Li2Ni(PO4)2 [Cm] was studied in r²SCAN+U, where its total magnetic moment per atom equals 0.31 μ_B/atom.

Within r2SCAN meta-GGA, L21 Cu2MnAl is found to have a total magnetic moment per atom of 0.94 μ_B/atom. In the lab, Cu2MnAl (Fm-3m) shows a saturation moment per atom of 0.95 μB (moment per Mn).

intermetallic CoPd5 [Cmmm] was studied in r2SCAN meta-GGA, where its total magnetic moment per atom equals 0.62 μ_B/atom.

Within r2SCAN meta-GGA, Mn3Fe3Si2P [P-62m] is found to have a total magnetic moment per atom of 1.55 μ_B/atom.

Within GGA-PBEsol, NiCuSi4 (nickel copper silicide) [P4/mmm] is found to have a total magnetic moment per atom of 0.00 μ_B/atom.

Within GGA-PBEsol, V4AlSe8 (vanadium aluminum selenide) [F-43m] is found to have a total magnetic moment per atom of 0.38 μ_B/atom.

Within r²SCAN+U, In2AlCrO6 (indium aluminum chromium oxide) [R3] is found to have a total magnetic moment per atom of 0.30 μ_B/atom.

Within r2SCAN meta-GGA, intermetallic NbMnFeGa [F-43m] is found to have a total magnetic moment per atom of 1.26 μ_B/atom.

Within MS-B86bl, Sc2IrCrO8 (scandium iridium chromium oxide) [Cmmm] is found to have a total magnetic moment per atom of 0.25 μ_B/atom.

Cu20Zn3Be7O40 (copper zinc beryllium oxide) [I-4m2] was studied in r2SCAN meta-GGA (remark: the magnetic order is undecided), where its total magnetic moment per atom equals 0.57 μ_B/atom.

La3AgSnSe7 [P63] was studied in HSE06 hybrid DFT, where its total magnetic moment per atom equals 0.00 μ_B/atom.

CuCrO4 [Cmcm] (+0.8% uniaxial strain along [100]) was studied in HSE06 hybrid DFT, where its total magnetic moment per atom equals 0.17 μ_B/atom.